PET-OMAD-S (machine-learned potential) run on ZnO (space group F-43m), 6 GPa finished: polycrystalline P-wave velocity = 5.981 km/s, polycrystalline shear wave velocity = 2.357 km/s, Debye temperature from elastic constants = 353.8 K [measured: ZnO (P63mc) at ambient pressure: longitudinal speed of sound 6.4 km/s (300 K), transverse speed of sound 2945 m/s (single crystal, thickness shear mode); ZnO (wurtzite, P63mc) at ambient pressure: Debye temperature 400 K (300 K)]
GGA-PBEsol run on NaCl-type RbI finished: polycrystalline P-wave velocity = 2.233 km/s, polycrystalline shear wave velocity = 1.205 km/s, Debye temperature from elastic constants = 109.7 K [measured: longitudinal speed of sound 2.245 km/s (298 K), transverse speed of sound 1.198 km/s (298 K), Debye temperature 115 K (measured at about half the Debye temperature)]